First-principles data

compound; symmetry; theory; volume [Å³/atom]; experimental value
Y6Pt13Al4; Im-3m; DFT-r2SCAN; 18.6; volume 18.30 Å³/atom (293 K, diffraction)